Simulation summary

formula & symmetry & system & functional & remark & result & measured \\
\hline
Ni$_{3}$LaP$_{2}$ & C2/m & - & r²SCAN & - & magnetic polarization J 0.030 T; spin polarization at the Fermi level -5 % & - \\
ordered Hg$_{0.4}$Zn$_{0.6}$Te & I$\bar{4}$m2 & - & PET-OMAD-S+D3(BJ) (machine-learned potential) & - & formation energy from the elements -0.2 eV/atom & - \\
ordered Mg$_{0.5}$Zn$_{0.5}$S$_{0.25}$Te$_{0.25}$Se$_{0.5}$ & Pmm2 & - & TASK & doubtful & m$_{h}$* (harmonic average over directions) 0.541 mₑ & - \\
HfCa$_{2}$O$_{4}$ & Pbam & Li atom occupying a Ca lattice site (Li$_\text{Ca}$) & r2SCAN with HSE06 band edges & - & acceptor level (0/−) above E$_{v}$ 0.97 eV; acceptor level (0/−) below E$_{c}$ 4.50 eV & - \\
Ga$_{5}$FeSc & P4/mmm & - & r²SCAN & - & ρλ product along the least favorable axis 30.0 ×10⁻¹⁶ Ω m² & - \\
AlAgSe$_{2}$ & P4$_{2}$/m & - & r2SCAN+rVV10 shifted to the HSE06 gap & - & zero-frequency electronic refractive index 2.23; optical dielectric constant 4.95; n at 589 nm 2.33; zero-frequency electronic birefringence Δn(0) 0.051; Δn at 589 nm 0.065; Abbe number (ν$_{d}$) 17 & AlAgSe2 (chalcopyrite, I-42d): refractive index = 2.47 \\
Zr2Ta3Rh & P63/mmc & - & r²SCAN & - & Ta quadrupolar coupling constant C$_{Q}$ (absolute value) 563 MHz; highest zero-field quadrupole resonance frequency of the Ta nuclei 112 MHz; V$_{zz}$ at the Rh nucleus 2.26 ×10²¹ V/m²; η$_{Q}$(Rh) 0.00 & - \\
Na$_{2}$P$_{2}$S$_{6}$ & P2$_{1}$/m & electrons as charge carriers & r2SCAN + spin-orbit coupling & - & thermoelectric power (TEP) at 300 K with doping of 1e+18 per cubic centimetre -652 uV/K; thermoelectric power (TEP) at 300 K with doping of 1e+19 per cubic centimetre -454 uV/K; thermoelectric power (TEP) at 300 K with doping of 1e+20 per cubic centimetre -257 uV/K; thermoelectric power (TEP) at 300 K with doping of 1e+21 per cubic centimetre -75 uV/K & - \\
Pt$_{5}$YMg$_{4}$ & P4/mmm & - & mBEEF & - & electronic DOS in a window of about ±0.2 eV centered on the Fermi energy 0.253 states/eV per atom & - \\
P$_{4}$S$_{3}$ & Pnma & - & r2SCAN + spin-orbit coupling & - & hole-band spin splitting 0.00 meV; k-linear spin-splitting coefficient of the valence band 0.00 eV Å; spin-orbit-induced spin splitting in the conduction band 0.00 meV; spin-splitting coefficient α$_{CB}$ 0.00 eV Å & - \\
Ga2AlAsN2 & P3m1 & - & HSE & doubtful: it includes the strain energy of another functional's geometry & formation energy from the elements -0.4 eV/atom & - \\
Zr6CO & R32 & - & r²SCAN & - & rigidity modulus 59.9 GPa; Young's modulus 156 GPa; ν 0.30; mass density 6.42 g cm⁻³; bulk modulus (K) 130 GPa; universal anisotropy 0.14 & - \\
BiAlSe$_{2}$ & C2/c & - & GGA-PBEsol & - & bulk modulus B 63 GPa & - \\
Ru$_{3}$Ca$_{2}$O$_{8}$ & C2/m & (100) surface plane, Ca termination above 2 O & r²SCAN & - & Ca surface-atom displacement along the outward normal, referenced to the slab center -0.57 Å & - \\
RhReZr$_{2}$ & P4/mmm & on the lattice of Zr2FeRh & r²SCAN & - & electronic DOS in a window of about ±0.2 eV centered on the Fermi energy 0.272 states/eV per atom & - \\
(NH$_{4}$)$_{2}$AlB$_{5}$O$_{10}$·4H$_{2}$O & C222$_{1}$ & - & r²SCAN & - & boron 2p occupation number per atom 1.1; DOS-weighted average of E − E$_{VBM}$ over occupied B 2p states -4.47 eV; oxygen 2p occupation number per atom 5.0; DOS-weighted average of E − E$_{VBM}$ over occupied O 2p states -2.73 eV & - \\
CuMnTe4 & P2/m & (001) surface, ending in half a plane of Cu over Te & r2SCAN+rVV10 & - & Cu surface-atom displacement along the outward normal, referenced to the slab center -2.09 Å & - \\
Al$_{2}$Mg$_{3}$Sc$_{2}$ & Cmmm & - & r²SCAN & - & R(450 nm) 66 %; R(550 nm) 67 %; R(633 nm) 69 %; R(650 nm) 68 % & - \\
β-Ga$_{2}$O$_{3}$ & C2/m & complex formed by a C atom occupying an O lattice site and a Zr atom occupying a Ga lattice site (C$_\text{O}$–Zr$_\text{Ga}$) & r²SCAN & - & metastable triple donor level (3+/2+) above E$_{v}$ 0.92 eV; metastable double donor level (2+/+) above E$_{v}$ 1.09 eV; metastable donor level (+/0) above E$_{v}$ 2.43 eV; metastable acceptor level (0/−) above E$_{v}$ 2.30 eV & - \\
Au$_{2}$BaSiSe$_{4}$ & I222 & - & DFT-LDA & doubtful: it relaxed to a cell whose proportions differ from the given one's by over 8% & mean atomic volume 25 Å³/atom & - \\
Ta$_{2}$LaSrO$_{3}$N$_{3}$ & P1 & - & r²SCAN & signs depend on the cell's orientation & d$_{23}$ (SHG) 5.52 pm/V; d$_{22}$ (SHG) -3.95 pm/V; d$_{12}$ (SHG) -3.13 pm/V; d$_{16}$ (SHG) -1.06 pm/V & - \\
Ga$_{12}$PoS$_{11}$ & P31m & - & HSE06+D3 & - & formation energy from the elements -0.7 eV/atom & - \\
chalcopyrite MgSnAs2 & I-42d & - & HSE06 + spin-orbit coupling & - & intrinsic S at 900 K -470 uV/K & - \\
NbSrNO$_{2}$ & Ima2 & - & HSE & - & calculated bandgap energy 2.8 eV & NbSrNO2 (alloy, I4/mcm): band gap = 1.9 eV (optical absorption edge) \\
InN(0001)A [P6$_{3}$mc] covered by InSe(0001) [R3m] & - & - & r2SCAN+rVV10 with HSE06 band edges & - & valence band discontinuity ΔE$_{v}$ (positive if higher in InSe) 1.00 eV; conduction band discontinuity ΔE$_{c}$ (positive if higher in InSe) 1.44 eV & - \\
NiGe(101)/Ge(111) contact with Ga dopant atoms on interfacial Ge sites & - & 1.79×10¹⁴ per cm² & HSE & an idealized interface; the same calculation in r2SCAN failed its lab check & energy difference ΔE for Ge-site substitution in bulk-like Ge, measured from the main interface site 0.86 eV; solute energy relative to the main interface site (Ge site, third atomic layer on the Ge side) 0.66 eV; energy on the Ge site in the first atomic layer of NiGe relative to the main interface site 0.00 eV; ΔE (substituting for Ge in bulk NiGe, relative to the main interface site) 0.30 eV & - \\
ordered CsSr$_{0.25}$Ca$_{0.75}$Br$_{3}$ & Im$\bar{3}$m & - & r2SCAN+rVV10 shifted to the HSE06 gap & - & zero-frequency electronic refractive index 1.72; optical dielectric constant 2.96; n at 589 nm 1.75; Abbe number (ν$_{d}$) 35; photon energy at which the direct absorption coefficient reaches 1 μm⁻¹ 5.89 eV; calculated absorption onset relative to the band gap 0.27 eV & - \\
WZr$_{2}$B$_{6}$ & P6/mmm & - & r²SCAN & - & width of the hyperbolic frequency range 0.00 eV; ⟨ε$_{2}$^inter⟩ (800–2500 nm) 31 & - \\
ZnAgPdSc & F$\bar{4}$3m & - & r²SCAN & metallic, and in good metals electrons carry most of the heat & bulk-to-shear modulus ratio 3.94; longitudinal speed of sound 4.36 km/s; transverse sound velocity 1.90 km/s; average elastic wave velocity v$_{m}$ 2.15 km/s; θ$_{D}$ 251 K; minimum lattice thermal conductivity 0.70 W/m·K & - \\
CuAu$_{3}$(100) [Pm$\bar{3}$m]/Cu$_{2}$WS$_{4}$(001) [I$\bar{4}$2m] & - & - & r2SCAN+rVV10 & this method failed a lab check: work of separation & interface separation energy 0.832 J/m² & - \\
In$_{2}$PtSr$_{5}$ & Pbam & - & r²SCAN & - & net spin moment with SOC 0.73 μB per formula unit & - \\
Sn$_{3}$Rh$_{2}$S$_{3}$ & R$\bar{3}$ & - & HSE & - & calculated bandgap energy 1.0 eV & - \\